Entropy at 300 K: theory against experiment

cotunnite-type SrH2. In the lab it is 54 J/(mol K) (standard entropy, 298 K), 50 J/(mol K) (standard entropy) and 52 J/(mol K) (standard entropy, orthorhombic). Calculations give 47.91 J/(K mol SrH2) with PET-OMAD-S (machine-learned potential), 47.4 J/(K mol SrH2) with PBEsol and 47.28 J/(K mol SrH2) with r2SCAN.

FeAs2 (Pnnm). In the lab it is 80.06 J/(mol K) (standard entropy, loellingite, 298 K). Calculations give 75.48 J/(K mol FeAs2) with r2SCAN, 76.05 J/(K mol FeAs2) with PBEsol and 80.31 J/(K mol FeAs2) with PET-OMAD-S (machine-learned potential).

chalcopyrite ZnSiAs2. Measurements give 133.9 J/(mol K) (standard entropy) and 129 J/(mol K) (standard entropy, 298 K, integrated from measured Cp, low-temperature calorimetry). Calculations give 121.5 J/(K mol ZnSiAs2) with PBEsol and 120.7 J/(K mol ZnSiAs2) with PET-OMAD-S (machine-learned potential).

chalcopyrite ZnSnP2 (I-42d). In the lab it is 138.6 J/(mol K) (standard entropy). Calculations give 119.6 J/(K mol ZnSnP2) with PBEsol and 121 J/(K mol ZnSnP2) with PET-OMAD-S (machine-learned potential).

scheelite-type NaO4I. Experiment gives 163 J/(mol K) (standard entropy, 298 K) and 163 J/(mol K) (standard entropy, 298.15 K). Calculations give 149.2 J/(K mol NaO4I) with PBEsol.

NaTl-type LiAl. Measurements give 46.9 J/(mol K) (standard entropy, 298 K). Calculations give 46.28 J/(K mol LiAl) with PET-OMAD-S (machine-learned potential) and 45.62 J/(K mol LiAl) with PBEsol.

AgTlTe (Pnma). Experiment gives 169 J/(mol K) (standard entropy, the lower of two values that differ by 6%, at 298 K, by electromotive force measurements). Calculations give 176.5 J/(K mol AgTlTe) with r2SCAN, 172.2 J/(K mol AgTlTe) with PET-OMAD-S (machine-learned potential) and 170.5 J/(K mol AgTlTe) with PBEsol.

rock-salt NbC. Measurements give 35.1 J/(mol K) (standard entropy, 298 K), 8.38 cal/(mol K) (standard entropy, NaCl type, 298 K), 8.9 cal/(mol K) (standard entropy, 298 K) and 35.4 J/(mol K) (standard entropy, 298 K). Calculations give 34.5 J/(K mol NbC) with LDA, 34.14 J/(K mol NbC) with PBEsol, 36.76 J/(K mol NbC) with PBE and 40.62 J/(K mol NbC) with PET-OMAD-S (machine-learned potential).

C54 TiSi2 (Fddd). Measurements give 61.1 J/(mol K) (standard entropy, 298.15 K). Calculations give 61.41 J/(K mol TiSi2) with PBEsol and 63.6 J/(K mol TiSi2) with PET-OMAD-S (machine-learned potential).

CrB-type CaSi (Cmcm). Measurements give 45.19 J/(mol K) (standard entropy, orthorhombic, 298.15 K) and 45.2 J/(mol K) (standard entropy, orthorhombic, 298 K). Calculations give 56.14 J/(K mol CaSi) with PBEsol and 55.7 J/(K mol CaSi) with PET-OMAD-S (machine-learned potential).

hcp Hf (P63/mmc). Measurements give 43.6 J/(mol K) (standard entropy, 298 K), 10.41 cal/(mol K) (standard entropy, hexagonal, 298 K) and 44 J/(mol K) (standard entropy, 298 K). Calculations give 44.94 J/(K mol Hf) with PBEsol, 45.84 J/(K mol Hf) with PET-OMAD-S (machine-learned potential) and 45.33 J/(K mol Hf) with PBE.

dolomite (CaMgC2O6). Experiment gives 155.2 J/(mol K) (standard entropy, 298.15 K, evaluated compilation), 37.1 cal/(mol K) (standard entropy, dolomite, 298 K), 154.89 J/(mol K) (standard entropy, dolomite, 298 K) and 155.18 J/(mol K) (standard entropy, 298.15 K). Calculations give 160.6 J/(K mol CaMgC2O6) with PET-OMAD-S (machine-learned potential) and 157.3 J/(K mol CaMgC2O6) with PBEsol.